Ca2Ru3CuGe4 [P-4m2] / r2SCAN / ΔEf: -0.48 eV per atom
monoclinic PbGeO2 [#7], sheet, layer number N = 1 / LDA / cleavage energy Ecl: 0.35 J/m^2
KGeBr3 [P21/m] / r2SCAN / volumetric mass density: 3.43 g/cm3 / atomisation energy per atom: 2.92 eV per atom
tetragonal NpCl4 [#141] / r2SCAN / bulk modulus B0: 35 GPa
orthorhombic MnFeCoGe2 [#51] / r2SCAN / ΔEf: -0.08 eV per atom
2H-AlP / r2SCAN / ΔEf: -0.74 eV per atom; vs measured: AlP (F-43m): formation enthalpy = -39.8 kcal/mol (298 K)
zinc-blende GeC [F-43m], Ga substituting for C, 1 in 16 / PBE / calculated width of the largest electronic gap close to EF: 0.731 eV / calculated electronic gap between occupied and empty levels: 0.000 eV
orthorhombic TiO2 [#62] / PBEsol / ΔEf: -3.10 eV per atom; vs measured: TiO2 (P42/mnm): formation enthalpy = -943.9 kJ/mol (298 K, CODATA review of thermochemical data)
orthorhombic Li2Si2O5 [#20] / r2SCAN / ΔEf: -2.74 eV per atom; vs measured: Li2Si2O5 (Ccc2): formation enthalpy = -602.5 kcal/mol, or -2.903 eV/atom (298 K, crystalline, from the elements)
β1-Cu3Al [#225], pressurized to 5 GPa / PBE / cell volume per atom: 12.2 Å³/atom
tetragonal AlBP2 [#115], pressurized to 15 GPa / PET-OMAD-S (machine-learned potential) / cell volume per atom: 14.0 Å³/atom
CoO [P63/mmc] / r²SCAN+U / volumetric mass density: 6.39 g/cm3 / decomposition energy ΔEd (compound minus competing phases): 81 meV/atom; vs measured: CoO (NaCl structure, Fm-3m): density = 6.438 g/cm³
tetragonal RhPb2 [#140] / PBE / ΔEf: -0.06 eV per atom
tetragonal ScRe [#129], spin-unpolarized / r2SCAN / cell volume per atom: 19.4 Å³/atom
SrCd(TeO3)2 [P1] / DD-r²SCANH with spin-orbit coupling / calculated band gap: 5.19 eV
monoclinic Ga2AlBN2As2 [#6], (1+1) SL / r2SCAN (remark: doubtful: it includes the strain energy of another functional's geometry) / ΔEf: -0.28 eV per atom
monoclinic Ca2Mg(BO3)2 [#12] / r²SCAN+rVV10 / ΔEf: -3.10 eV per atom
orthorhombic TiMoN2 [#44] / r²SCAN+rVV10 / modulus of rigidity (Hill average): 252.1 GPa / Young's modulus E in the Hill approximation: 607.1 GPa / Poisson's ratio (Voigt–Reuss–Hill average): 0.204 / polycrystalline longitudinal sound velocity: 9.632 km/s / S-wave velocity of the polycrystalline material: 5.873 km/s / Debye temperature ΘD from the average sound velocity: 903.7 K
tetragonal SmZnSb2 [#129] / r2SCAN / cell volume per atom: 25.3 Å³/atom
VCrNi2Si2 [P21/m] / r2SCAN / modulus of rigidity: 105 GPa / E: 263 GPa
monoclinic SrCrP2O7 [#14] / r²SCAN+U / volumetric mass density: 3.68 g/cm3 / decomposition energy ΔEd (compound minus competing phases): 0 meV/atom
CsCl-type AgBr [#221], compare: structure / RPBE / volume calculated with the RPBE functional: 25.11 Å³/atom / RPBE formation energy: -0.127 eV per atom; vs measured: AgBr (Fm-3m): volume = 24.07 Å³/atom (diffraction), formation enthalpy = -99.5 kJ/mol (298 K)
orthorhombic Na5VS4Cl2 [#38] / r²SCAN, of the electrons alone, at long wavelengths / double refraction: 0.150 / index of refraction (n): 1.863
rhombohedral ordered In0.5Ga0.5N [#160] / PBEsol / modulus of rigidity (Hill average): 70.02 GPa / Young's modulus E in the Hill approximation: 182.6 GPa / elastic tensor component C11: 262.1 GPa / elastic tensor component C12: 100.6 GPa / elastic tensor component C13: 88.43 GPa
Tl3CuSn2S6 [P63] / r2SCAN / total magnetic moment per atom: 0.00 μ_B/atom
MgZnO2 [P4/mmm], +1.2% biaxial strain in the (001) plane / GW (G₀W₀@PBE) / calculated Eg^dir: 4.447 eV; vs measured: MgZnO2 (alloy, P63mc): band gap = 4.5 eV (film)
orthorhombic KLaZr2O6 [#25] / PBEsol / cell volume per atom: 14.0 Å³/atom
hexagonal PbTe [#187] / PBEsol (remark: without LO-TO splitting) / highest phonon wavenumber at q = 0 (without LO–TO splitting): 87 1/cm; vs measured: PbTe (Fm-3m): highest zone-centre phonon = 31.69 cm⁻¹ (300 K, zone-centre TO phonon)
tetragonal IrPtNiAl3 [#99] / r2SCAN / ΔEf: -0.90 eV per atom
Zr2Se3S [Cm], sheet, 2 layers / PBE+D3(BJ) / cleavage energy Ecl: 0.45 J/m^2
tetragonal CuNiO2 [#141] / r²SCAN+U / calculated band gap: 0.57 eV; vs measured: CuNiO2 (phase not stated): band gap = 2.4 eV (sol-gel film on p-Si)
Mg15H22F8 [C2/m] / r²SCAN, on the structure from HSE06, of the electrons alone, at long wavelengths / n (r²SCAN): 1.479 / birefringence calculated with r²SCAN: 0.206